Computed values

CrSnO4 in P21/c, (11-1) surface, ending in O over O and Cr2Sn2O4
functional: r²SCAN
work function Φ: 5.92 eV

Na2MgSi5O12 in P2/c, monoclinic, missing Na atom, site 2e at 0 0.05 0.25, in the growth that favours it most
functional: r²SCAN with HSE06 band edges
remark: further charges may be stable
formation energy ΔE_f with the Fermi level at the center of the bandgap: 0.12 eV

Rb2KAlH6 in Fm-3m, cubic
functional: r²SCAN shifted to the HSE06 gap
refractive index n (λ → ∞): 1.71
optical dielectric constant: 2.92
589 nm refractive index: 1.75
Abbe coefficient: 27
direct optical absorption onset E_onset at 1 μm⁻¹: 4.85 eV
computed energy difference ΔE (absorption onset minus band gap): 0.87 eV

Zn2ZrS4 in Cm, monoclinic
functional: r²SCAN+rVV10
formation energy per atom: -1.28 eV atom⁻¹

perrierite-type Sr4Ti5Si4O22 in C2/m, monoclinic
functional: r²SCAN
volume per atom: 12.2 Å3/atom
measured: volume = 12.09 Å³/atom (diffraction)

AgBiSeS in P6_3mc, hexagonal
functional: r²SCAN+rVV10
volume per atom: 25.8 Å3/atom

CuFeSc2O6 in Pmmn, orthorhombic
functional: r²SCAN+U
mass density: 4.60 g cm⁻³

wurtzite AlN, Ca-vacancy pair (Ca_{Al}–V_{Al})
functional: r²SCAN
remark: the host may rearrange around Ca_Al–v_Al(-1); Ca_Al–v_Al can rearrange into a lower defect
(−/2−) double acceptor level above the valence band: 1.74 eV

C4H8N2O2Se in P-1, triclinic, at 3 GPa
functional: LDA
direction-averaged hole mass m_h (harmonic mean): 2.744 m_0

La2Ir3Al in R-3m, rhombohedral
functional: r²SCAN
remark: metallic, and in good metals electrons carry most of the heat
B/G: 2.90
longitudinal sound velocity: 4.13 km/s
transverse elastic wave velocity v_t: 2.01 km/s
Debye-averaged speed of sound: 2.25 km/s
Debye temperature: 251 K
κ_L,min: 0.63 W m⁻¹ K⁻¹

In0.125Ga0.875P/Al0.75Ga0.25As on AlAs(001)
functional: HSE06+SOC
electron barrier from the first layer into the second layer: 0.147 eV
hole barrier from the first layer into the second layer: 0.119 eV
computed band gap of the first layer: 1.705 eV
computed band gap of the second layer: 1.971 eV

CsRbBeF4 in P21/m
functional: r²SCAN
shear modulus: 8.9 GPa
Young's modulus E: 23.5 GPa
ν: 0.33
mass density: 3.82 g cm⁻³
bulk modulus: 20.8 GPa
Ranganathan–Ostoja-Starzewski anisotropy index: 1.3

Ba2Y2S5 in C2/m, monoclinic
functional: r²SCAN
formation energy per atom: -2.39 eV atom⁻¹

PbSe2 in Pnma, orthorhombic
functional: LAK
remark: doubtful: it includes the strain energy of another functional's geometry
formation energy per atom: -0.37 eV atom⁻¹

stannite Cu2CdGeSe4 in I-42m, tetragonal, at 300 K
functional: r²SCAN
median mean free path of heat carriers: 130 nm
median group speed of heat-conducting phonon modes: 2.1 km/s
median τ of heat-carrying phonons: 57 ps

ordered Hg0.5Cd0.5S in R3m, rhombohedral
functional: r²SCAN+rVV10 shifted to the HSE06 gap
computed energy difference ΔE (absorption onset minus band gap): 0.02 eV
direct optical absorption onset E_onset at 10 μm⁻¹: 2.36 eV
direct optical absorption coefficient α at λ = 589 nm: 8.5 per μm
ideal solar cell efficiency η (thickness L = 0.5 μm, direct absorption): 32.2 %

VGe2 in P6_222, hexagonal, (0001) surface plane, terminated by VGe2 over VGe2
functional: r²SCAN
displacement of surface vanadium atoms away from the middle of the slab: -0.11 Å
displacement of surface germanium atoms away from the middle of the slab: 0.14 Å

wurtzite BeO, vanadium dopant on a Be site
functional: HSE06
emission linewidth at 300 K for hole capture by the 0 charge state: 0.86 eV

orthorhombic CaSnO3(010)/cubic SrTiO3(100) junction
functional: r²SCAN+rVV10
remark: this method missed its lab check
hole barrier from the film into the substrate: -0.57 eV
electron barrier from the substrate into the film: 0.45 eV

brannerite-type MgV2O6
functional: r²SCAN
α_e: 3.38
e⁻ polaron binding energy: 275 meV
Fröhlich polaron coupling constant for holes: 2.88
hole polaron stabilization energy: 242 meV
hole-polaron mass m_pol: 4.3 m_0
average longitudinal optical (LO) phonon energy: 80 meV

ScIn3S6 in P2_1/m, monoclinic, at 300 K
functional: r²SCAN
intragrain lattice thermal conductivity along a for a grain size of 100 nm: 1.0 W m⁻¹ K⁻¹
lattice contribution to the thermal conductivity along b within one grain of size 100 nm: 1.4 W m⁻¹ K⁻¹
κ_L along c in a single 100 nm grain: 0.61 W m⁻¹ K⁻¹

SrPdF6 in R-3
functional: r²SCAN
average Bader volume of Sr: 16.4 Å^3
average Bader volume of Pd: 10.2 Å^3
average Bader volume of F: 12.4 Å^3

CO2 in C2, -2% biaxial strain in the (001) plane
functional: PBEsol
lowest zone-center optical phonon frequency (negative if imaginary): 151.6 1/cm
average ε_∞: 2.804
static refractive index n(0) averaged over directions: 1.675
measured: unstrained CO2 (cubic): refractive index = 1.4 (at 589 nm, solid CO2)

TaPtSe3Te in Cm, monoclinic, -2% biaxial strain in the (100) plane
functional: r²SCAN+D3(BJ)
distance from tantalum to the furthest atom in its first coordination sphere: 3.003 Å
strain perpendicular to the (100) plane: 2.099 %

NbPt2Se3Te3 in Cm, monoclinic
functional: r²SCAN+rVV10
remark: doubtful: it includes the strain energy of another functional's geometry
formation energy per atom: -0.42 eV atom⁻¹

ordered Mg0.5Zn0.5S in Pmc2_1, orthorhombic, Al dopant on a Zn site, in the growth that favours it most
functional: r²SCAN with HSE06 band edges
formation energy E_f of the defect with charge +1 for a Fermi level at the top of the valence band: -2.44 eV
formation energy E_f of the defect with charge 0 for a Fermi level at the top of the valence band: 1.39 eV
formation energy E_f of the defect with charge -1 for a Fermi level at the top of the valence band: 5.47 eV

Ag6SnSb in Pmm2
functional: r²SCAN
Fermi-level DOS projected onto Ag 4d orbitals (per eV per Ag atom): 0.041
Fermi-level DOS projected onto Sn 5s orbitals (per eV per Sn atom): 0.033
Fermi-level DOS projected onto Sn 5p orbitals (per eV per Sn atom): 0.55
Fermi-level DOS projected onto Sb 5s orbitals (per eV per Sb atom): 0.026
Fermi-level DOS projected onto Sb 5p orbitals (per eV per Sb atom): 0.44

Fe2NiAl in F-43m, cubic
functional: r²SCAN
computed electronic band gap: 0.00 eV

TiGe in P6_3/mmc, hexagonal
functional: PBEsol
volume per atom: 17.0 Å3/atom

Ce3Be2Si4 in C2/m, monoclinic
functional: r²SCAN
computed electronic band gap: 0.00 eV

Li3BiMg2O6 in C2/m, monoclinic
functional: r²SCAN
average Bader charge of Li: 0.91 e
average Bader charge of Bi: 2.52 e
average Bader charge of Mg: 1.74 e
average Bader charge of O: -1.46 e

Sc3Ru2RhGa3 in P-62m
functional: r²SCAN
average Bader charge of Sc: 1.54 e
average Bader charge of Ru: -1.55 e
average Bader charge of Rh: -1.20 e
average Bader charge of Ga: -0.11 e